Al₃Pd₂Sr₄ [C2/m] / r²SCAN / energy above hull: 62 meV/atom / cohesive energy: 3.37 eV/atom / states at Fermi level: 0.55 per eV per atom / unenhanced Sommerfeld coefficient: 11.61 mJ/(mol K²) / density: 4.18 g/cm³
AlAu₃Pd₃ [Cmmm] / r²SCAN / energy above hull: 92 meV/atom / cohesive energy: 4.05 eV/atom / states at Fermi level: 0.27 per eV per atom / unenhanced Sommerfeld coefficient: 4.41 mJ/(mol K²) / density: 13.28 g/cm³ / formation energy with spin-orbit coupling: -0.317 eV/atom
Ni₂CoCr [P4/mmm] / PBEsol+DMFT / electronic heat capacity coefficient γ: 55.84 mJ/(mol K²)
AgIr₂Sc₃ [P4/mmm] / r²SCAN / energy above hull: 0.0 meV/atom / cohesive energy: 5.73 eV/atom / states at Fermi level: 0.43 per eV per atom / unenhanced Sommerfeld coefficient: 6.12 mJ/(mol K²) / density: 9.80 g/cm³ / formation energy with spin-orbit coupling: -0.851 eV/atom
ScMg8Pt6 [R-3] / r²SCAN / energy above hull: 61 meV/atom / cohesive energy: 4.26 eV/atom / states at Fermi level: 0.35 per eV per atom / unenhanced Sommerfeld coefficient: 12.4 mJ/(mol K²) / density: 8.38 g/cm³ / formation energy with spin-orbit coupling: -0.779 eV/atom
In₂Pd₅Mg [I4/mmm] / r²SCAN / energy above hull: 63 meV/atom / cohesive energy: 3.93 eV/atom / states at Fermi level: 0.33 per eV per atom / unenhanced Sommerfeld coefficient: 6.24 mJ/(mol K²) / density: 9.97 g/cm³
amorphous Sn₂₀.₈Ge₈.₅In₄.₈O₆₅.₉ / r2SCAN+rVV10 (remark: a learned potential made the glass) / vibrational entropy at 300 K: 2.32 k_B per atom / zero-point energy: 70.8 meV/atom
Mg₁₂Sc₃Y [P4/mmm] / r²SCAN / energy above hull: 10 meV/atom / cohesive energy: 2.34 eV/atom / states at Fermi level: 0.88 per eV per atom / unenhanced Sommerfeld coefficient: 33.1 mJ/(mol K²) / density: 2.27 g/cm³
FeSi-type AlPt / PBEsol+SOC / electron phonon coupling lambda: 0.17 / three lowest branches share of lambda: 23 % / superconducting temperature: 0.00 K / superconducting temperature anisotropic: 0.00 K / Sommerfeld coefficient with phonon enhancement: 0.94 mJ/(K² mol of formula units) / states of both spins at Fermi level: 0.17 per eV per atom; vs measured: Sommerfeld coefficient = 0.86 mJ/(mol K²) (roughly, at low temperatures, from the heat capacity, on a single crystal)
MoTe₂ [P6̄m2] / r2SCAN+rVV10 / isochoric heat capacity (50 K): 23.7 J/(mol K) / isochoric heat capacity (100 K): 49.2 J/(mol K) / isochoric heat capacity (200 K): 66.3 J/(mol K) / isochoric heat capacity (298 K): 70.8 J/(mol K) / isochoric heat capacity (600 K): 73.8 J/(mol K) / isochoric heat capacity (1000 K): 74.4 J/(mol K)
Al₂VTi₃ [Cmmm] / r²SCAN / energy above hull: 25 meV/atom / cohesive energy: 4.63 eV/atom / states at Fermi level: 0.69 per eV per atom / unenhanced Sommerfeld coefficient: 9.78 mJ/(mol K²) / density: 4.34 g/cm³
ZnNi₄As₃ [P6̄m2] / PBEsol+DMFT / electronic heat capacity coefficient γ: 16.376 mJ/(mol K²)
Sc₄SiTe₃ [P2/c] / r2SCAN+rVV10, harmonic, at constant volume / harmonic heat capacity at 298 K by r2SCAN: 187.2 J/(mol K)
Mg2RhGa8 [P4/mmm] / r²SCAN / energy above hull: 83 meV/atom / cohesive energy: 3.05 eV/atom / states at Fermi level: 0.35 per eV per atom / unenhanced Sommerfeld coefficient: 9.0 mJ/(mol K²) / density: 6.18 g/cm³
Ti3MoGa2 [P-3m1] / r2SCAN, quasi-harmonic to first order, at constant pressure, with the electrons' part, if any / heat capacity at constant pressure at 300 K by r2SCAN: 140.4 J/(mol K)
Ge₃TiO₈ [P2/m] / r²SCAN / lowest optical phonon at the zone centre (negative if imaginary): 129.9 cm⁻¹ / mean linear thermal expansion coefficient at 300 K: 5.360 10⁻⁶/K / mean Grüneisen parameter at 300 K: 1.303 / heat capacity at constant pressure at 300 K: 208.9 J/(mol K) / entropy at 298.15 K: 171.7 J/(mol K)
ZnN₆ [P2₁/c] / r2SCAN+rVV10 / isochoric heat capacity (50 K): 32.9 J/(mol K) / isochoric heat capacity (100 K): 63.7 J/(mol K) / isochoric heat capacity (200 K): 96.6 J/(mol K) / isochoric heat capacity (298 K): 115.5 J/(mol K) / isochoric heat capacity (600 K): 142.8 J/(mol K) / isochoric heat capacity (1000 K): 158.2 J/(mol K)
Ga₈CuSc₂ [P4/mmm] / r2SCAN, quasi-harmonic to first order, at constant pressure, with the electrons' part, if any / heat capacity at constant pressure at 300 K by r2SCAN: 273 J/(mol K)
Hf2Te3 [C2/m] / r2SCAN+rVV10 / energy above hull: 48 meV/atom / cohesive energy: 5.05 eV/atom / states at Fermi level: 0.39 per eV per atom / unenhanced Sommerfeld coefficient: 4.60 mJ/(mol K²) / density: 8.95 g/cm³ / formation energy with spin-orbit coupling: -0.864 eV/atom
TiSTe [P6̄m2], lattice parameters set to MoSTe values / PBEsol+DMFT / electronic heat capacity coefficient γ: 7.437 mJ/(mol K²)
ZrAsO₄ [Cm] / r²SCAN / vibrational entropy (50 K): 8.4 J/(mol K) / vibrational entropy (100 K): 30.6 J/(mol K) / vibrational entropy (200 K): 78.6 J/(mol K) / vibrational entropy (298 K): 118.8 J/(mol K) / vibrational entropy (600 K): 206.4 J/(mol K) / vibrational entropy (1000 K): 277.8 J/(mol K)
beta-V₂O₅ / r2SCAN+rVV10 / isochoric heat capacity (50 K): 12.6 J/(mol K) / isochoric heat capacity (100 K): 46.2 J/(mol K) / isochoric heat capacity (200 K): 96.6 J/(mol K) / isochoric heat capacity (298 K): 123.9 J/(mol K) / isochoric heat capacity (600 K): 156.8 J/(mol K) / isochoric heat capacity (1000 K): 167.3 J/(mol K); vs measured: V2O5 (Pmmn): heat capacity = 127.3 J/(mol K) (298 K)
GaAu₅Ag [P4/mmm] / r²SCAN / energy above hull: 29 meV/atom / cohesive energy: 3.33 eV/atom / states at Fermi level: 0.31 per eV per atom / unenhanced Sommerfeld coefficient: 5.04 mJ/(mol K²) / density: 15.3 g/cm³ / formation energy with spin-orbit coupling: -0.069 eV/atom
ZnCuCoSr [R3m] / PBEsol+DMFT / electronic heat capacity coefficient γ: 10.700 mJ/(mol K²)
HfRu₂Si [Fm3̄m] / r²SCAN / vibrational entropy (50 K): 6.0 J/(mol K) / vibrational entropy (100 K): 28.8 J/(mol K) / vibrational entropy (200 K): 76.4 J/(mol K) / vibrational entropy (298 K): 111.6 J/(mol K) / vibrational entropy (600 K): 178.0 J/(mol K) / vibrational entropy (1000 K): 228.4 J/(mol K)
Sn₅Ga₂Sr₅ [C2/m] / r²SCAN / energy above hull: 95 meV/atom / cohesive energy: 3.20 eV/atom / states at Fermi level: 0.42 per eV per atom / unenhanced Sommerfeld coefficient: 11.9 mJ/(mol K²) / density: 5.02 g/cm³ / formation energy with spin-orbit coupling: -0.623 eV/atom
V2Ru3 [I4/mmm] / r²SCAN / energy above hull: 64 meV/atom / cohesive energy: 5.88 eV/atom / states at Fermi level: 0.74 per eV per atom / unenhanced Sommerfeld coefficient: 8.75 mJ/(mol K²) / density: 9.91 g/cm³
amorphous Hf₂₆.₄Sc₁₄.₂O₂₉.₇N₂₉.₇ / r2SCAN+rVV10 (remark: a learned potential made the glass) / vibrational entropy at 300 K: 2.38 k_B per atom / zero-point energy: 68.1 meV/atom
TiFe4Ga3 [Pmmm] / r²SCAN / energy above hull: 128 meV/atom / cohesive energy: 4.10 eV/atom / states at Fermi level: 0.46 per eV per atom / unenhanced Sommerfeld coefficient: 8.72 mJ/(mol K²) / density: 7.48 g/cm³
Pd₈LaCaB₂ [P6/mmm] / r²SCAN / energy above hull: 70 meV/atom / cohesive energy: 4.85 eV/atom / states at Fermi level: 0.32 per eV per atom / unenhanced Sommerfeld coefficient: 9.0 mJ/(mol K²) / density: 8.87 g/cm³
Au₂Pd₈Te [C2/m] / r²SCAN / energy above hull: 6 meV/atom / cohesive energy: 3.96 eV/atom / states at Fermi level: 0.53 per eV per atom / unenhanced Sommerfeld coefficient: 13.9 mJ/(mol K²) / density: 13.02 g/cm³ / formation energy with spin-orbit coupling: -0.148 eV/atom
C5H10N2O [Cc] / r2SCAN+rVV10 / vibrational entropy (50 K): 25 J/(mol K) / vibrational entropy (100 K): 63 J/(mol K) / vibrational entropy (200 K): 128 J/(mol K) / vibrational entropy (298 K): 182 J/(mol K) / vibrational entropy (600 K): 326 J/(mol K) / vibrational entropy (1000 K): 477 J/(mol K)